Formula; Space group; System; Method; Result; measured
rock-salt CaO; Fm-3m, No. 225; -; PET-OMAD-S (machine-learned potential); "isotropically averaged linear thermal expansion coefficient (TEC) at room temperature 12.01 ppm/°C; thermodynamic Grüneisen parameter γ_th at room temperature 1.525; heat capacity C_p at room temperature 43.10 J/(mol K); standard entropy at 298.15 K 41.22 J/(mol K)"; linear thermal expansion coefficient = 13.5 10⁻⁶/K (273 to 973 K), Grüneisen parameter = 1.19 (lime, 298 K), heat capacity = 41.4 J/(mol K) (273 K), standard entropy = 9.5 cal/(mol K) (298 K, heat capacity measurements)
Sc2Rh5GaB2; P4/mbm; -; PBEsol, quasi-harmonic to first order, at constant pressure, with the electrons' part, if any; isobaric heat capacity C_p at room temperature (PBEsol) 223 J/(mol K); -
BiHf₂O₆Rb; R3, No. 146; -; PBEsol, harmonic; "edge ratio ν_high/ν_low of the lowest-frequency vibrational band gap calculated with PBEsol (1 if no gap opens) 1.02; harmonic ZPVE at the GGA-PBEsol level 53.3 meV per atom; PBEsol vibrational entropy S_vib at 298 K 253 J/(mol K)"; -
alpha-Hf; -; -; PET-OMAD-S (machine-learned potential); "softest optical mode frequency at q = 0 (negative if unstable) 76.23 cm-1; isotropically averaged linear thermal expansion coefficient (TEC) at room temperature 7.684 ppm/°C; thermodynamic Grüneisen parameter γ_th at room temperature 1.167; heat capacity C_p at room temperature 24.69 J/(mol K); standard entropy at 298.15 K 45.84 J/(mol K)"; linear thermal expansion coefficient = 5.9 10⁻⁶/K (hcp), Grüneisen parameter = 1, heat capacity = 25.73 J/(mol K) (hexagonal), standard entropy = 43.56 J/(mol K) (hcp, 298.15 K)
CaHg₂; P6/mmm, No. 191; -; PBEsol; "softest optical mode frequency at q = 0 (negative if unstable) 42.52 cm-1; isotropically averaged linear thermal expansion coefficient (TEC) at room temperature 29.94 ppm/°C; basal-plane linear expansion coefficient α_⊥ at room temperature 11.82 ppm/°C; c-axis coefficient of thermal expansion (CTE) at room temperature 66.19 ppm/°C; thermodynamic Grüneisen parameter γ_th at room temperature 2.172; heat capacity C_p at room temperature 78.75 J/(mol K)"; -
NaCl-type INa; -; -; PBEsol; "isotropically averaged linear thermal expansion coefficient (TEC) at room temperature 41.08 ppm/°C; thermodynamic Grüneisen parameter γ_th at room temperature 1.721; heat capacity C_p at room temperature 52.06 J/(mol K); standard entropy at 298.15 K 97.42 J/(mol K)"; linear thermal expansion coefficient = 44.7 10⁻⁶/K (300 K), Grüneisen parameter = 1.59 (298.15 K, thermodynamic), heat capacity = 52.1 J/(mol K) (298 K), standard entropy = 98.53 J/(mol K) (298 K)
LiTiIr2; Fm-3m; -; PBEsol, harmonic; "edge ratio ν_high/ν_low of the lowest-frequency vibrational band gap calculated with PBEsol (1 if no gap opens) 1.58; harmonic ZPVE at the GGA-PBEsol level 44.7 meV per atom; PBEsol vibrational entropy S_vib at 298 K 111.6 J/(mol K); PBEsol harmonic phonon heat capacity C_V at 298 K 86.8 J/(mol K)"; -
B2 RuAl; Pm-3m; -; PET-OMAD-S (machine-learned potential); "isotropically averaged linear thermal expansion coefficient (TEC) at room temperature 8.258 ppm/°C; thermodynamic Grüneisen parameter γ_th at room temperature 1.810; heat capacity C_p at room temperature 44.98 J/(mol K); standard entropy at 298.15 K 51.18 J/(mol K)"; -
ullmannite-type NiSbSe; -; -; PBEsol+DMFT at 600 K with a fixed double counting; "DMFT magnetic-ion character of the band-edge states (lesser of the two edge values, 0 if there is no gap or a broad band defines it) 0.0 %; electronic heat capacity coefficient by DMFT 4.2 mJ/(mol K²)"; -
Ge₂MoTi₂; P4/mbm, No. 127; element: Ge; PBEsol, harmonic; "edge ratio ν_high/ν_low of the lowest-frequency vibrational band gap calculated with PBEsol (1 if no gap opens) 1; harmonic ZPVE at the GGA-PBEsol level 39.7 meV per atom; PBEsol vibrational entropy S_vib at 298 K 136.0 J/(mol K); average Ge vibrational frequency (PBEsol) 214 cm-1; germanium mean force constant ⟨F⟩ calculated with PBEsol 220 N/m; DFT-PBEsol per-axis ⟨u²⟩^(1/2) of Ge at T = 0 K 0.0355 Å"; -
Li2BiSe2Br; P-3m1; -; PBEsol, quasi-harmonic to first order, at constant pressure, with the electrons' part, if any; isobaric heat capacity C_p at room temperature (PBEsol) 154.2 J/(mol K); -
LuTiN2; P4/mmm; -; PET-OMAD-S (machine-learned potential); "isotropically averaged linear thermal expansion coefficient (TEC) at room temperature 15.34 ppm/°C; thermodynamic Grüneisen parameter γ_th at room temperature 3.106; heat capacity C_p at room temperature 81.84 J/(mol K); standard entropy at 298.15 K 77.00 J/(mol K)"; -
CCr₂Ge MAX phase; -; kelvin: 600; PBEsol+DMFT at 600 K, paramagnetic; "paramagnetic DMFT band gap 0.0 eV; DMFT quasiparticle mass enhancement m*/m_b 1.8; DMFT electronic specific heat coefficient per formula unit 17.4 mJ/(mol K²); long-time local moment from DMFT 0.7 μ_B; instantaneous local moment from dynamical mean-field theory 2.10 μ_B"; CCr2Ge (Cr2AlC type, P63/mmc): band gap = 0 eV (a metal, no gap), Sommerfeld coefficient = 26.12 mJ/(mol K²) (specific heat)
Ni₂SnY₂; Immm, No. 71; -; a learned potential, quasi-harmonic to first order, at constant pressure, on a structure that the potential relaxed and DFT didn't; constant-pressure heat capacity at room temperature from a machine-learning potential 122.0 J/(mol K); -
NaS₂Y; R-3m, No. 166; -; LDA; standard entropy at 298.15 K 118.04 J/(mol K); -
B₃Ca₄NaO₉; C2, No. 5; -; a learned potential, harmonic, at constant volume, on a structure that the potential relaxed and DFT didn't; lattice specific heat C_v at 298 K (harmonic phonons, ML potential) 287 J/(mol K); -
Na; Im-3m; at 8 GPa; PBEsol; "isotropically averaged linear thermal expansion coefficient (TEC) at room temperature 13.95 ppm/°C; thermodynamic Grüneisen parameter γ_th at room temperature 0.797; heat capacity C_p at room temperature 24.42 J/(mol K); standard entropy at 298.15 K 38.31 J/(mol K)"; "Na (Im-3m) at ambient pressure: linear thermal expansion coefficient = 71 10⁻⁶/K (298 K, CRC Handbook value), standard entropy = 12.2 cal/(mol K) (298 K, heat capacity integration); Na (bcc, Im-3m) at ambient pressure: Grüneisen parameter = 1.25, heat capacity = 28.23 J/(mol K)"
Ba₂IP; R-3m, No. 166; -; PET-OMAD-S (machine-learned potential); "softest optical mode frequency at q = 0 (negative if unstable) 53.21 cm-1; isotropically averaged linear thermal expansion coefficient (TEC) at room temperature 18.75 ppm/°C; thermodynamic Grüneisen parameter γ_th at room temperature 1.342; heat capacity C_p at room temperature 99.68 J/(mol K); standard entropy at 298.15 K 192.12 J/(mol K)"; -
Sc2CSb; P63/mmc; -; PBEsol, harmonic; "edge ratio ν_high/ν_low of the lowest-frequency vibrational band gap calculated with PBEsol (1 if no gap opens) 1.23; harmonic ZPVE at the GGA-PBEsol level 49.7 meV per atom; PBEsol vibrational entropy S_vib at 298 K 100.0 J/(mol K)"; -
AlC₂LiN₄; Pbcn, No. 60; -; r2SCAN+D4, harmonic; "first phonon band gap edge ratio from r2SCAN (upper/lower, 1 when there is no gap) 1.02; r2SCAN zero-point vibrational energy 116.2 meV per atom; r²SCAN-calculated S_vib at 298 K 103.2 J/(mol K)"; -
AgRbSe₄; P2₁2₁2₁, No. 19; -; r2SCAN+rVV10, harmonic; "r²SCAN-calculated S_vib at 298 K 272.4 J/(mol K); softest cell-doubling zone-boundary phonon in r2SCAN (imaginary frequencies given as negative) 16 cm-1; max. phonon frequency at q = 0 (r2SCAN, without NAC) 250 cm-1; mean vibrational frequency from the r²SCAN functional 113 cm-1; r2SCAN zero-point vibrational energy 21.0 meV per atom; first phonon band gap edge ratio from r2SCAN (upper/lower, 1 when there is no gap) 1.15"; -
NaLuS2; C2/m; -; PBEsol; "isotropically averaged linear thermal expansion coefficient (TEC) at room temperature 16.72 ppm/°C; thermodynamic Grüneisen parameter γ_th at room temperature 1.386; heat capacity C_p at room temperature 94.92 J/(mol K); standard entropy at 298.15 K 127.16 J/(mol K)"; -
AlCoO₆Y₂; R-3, No. 148; -; PET-OMAD, quasi-harmonic to first order, at constant pressure, on a structure that the potential relaxed and DFT didn't; constant-pressure heat capacity at room temperature from a machine-learning potential 192 J/(mol K); -
MgZn3F8; Immm; -; PBEsol; "average electronic part of the relative permittivity 2.410; isotropically averaged linear thermal expansion coefficient (TEC) at room temperature 8.215 ppm/°C; thermodynamic Grüneisen parameter γ_th at room temperature 0.860; heat capacity C_p at room temperature 258.1 J/(mol K); standard entropy at 298.15 K 283.7 J/(mol K); long-wavelength refractive index n_∞ averaged over polarisation directions 1.552"; -
CsCl-type LiAg; Pm-3m; -; PBE; "isotropically averaged linear thermal expansion coefficient (TEC) at room temperature 34.81 ppm/°C; thermodynamic Grüneisen parameter γ_th at room temperature 1.850; heat capacity C_p at room temperature 48.26 J/(mol K); standard entropy at 298.15 K 70.96 J/(mol K)"; -
CaGeRu; P4/nmm, No. 129; -; PBEsol, quasi-harmonic to first order, at constant pressure; isobaric heat capacity C_p at room temperature (PBEsol) 71.7 J/(mol K); -
CdSe₂Zn; R3m, No. 160; -; PBEsol; "softest optical mode frequency at q = 0 (negative if unstable) 39.98 cm-1; isotropically averaged linear thermal expansion coefficient (TEC) at room temperature 6.307 ppm/°C; thermodynamic Grüneisen parameter γ_th at room temperature 0.681; heat capacity C_p at room temperature 95.96 J/(mol K); standard entropy at 298.15 K 158.84 J/(mol K)"; -
AsF₆Li₃; C2/m, No. 12; -; r2SCAN+rVV10, harmonic, at constant volume; harmonic phonon specific heat C_ph at 298 K using the r2SCAN functional 202 J/(mol K); -
La₃P₈Th₅; C2/m, No. 12; -; PBEsol, quasi-harmonic to first order, at constant pressure, with the electrons' part, if any; isobaric heat capacity C_p at room temperature (PBEsol) 381 J/(mol K); -
Rb2PdO2; Immm; -; a learned potential, harmonic, on a structure that the potential relaxed and DFT didn't; "first phononic band gap edge ratio from a machine-learned interatomic potential (upper/lower, 1 when there is no gap) 1.34; zero-point energy from a machine-learned potential 42.7 meV per atom; MLIP vibrational entropy S_vib at 298 K 153.5 J/(mol K)"; -
Li₂Mg₂PtSr; P-3m1, No. 164; element: Sr; a learned potential, harmonic, at constant volume, on a structure that the potential relaxed and DFT didn't; lattice specific heat C_v at 298 K (harmonic phonons, ML potential) 136.2 J/(mol K); -
wurtzite BeS; -; -; PET-OMAD-S (machine-learned potential); standard entropy at 298.15 K 30.66 J/(mol K); BeS (cubic, F-43m): standard entropy = 34 J/(mol K)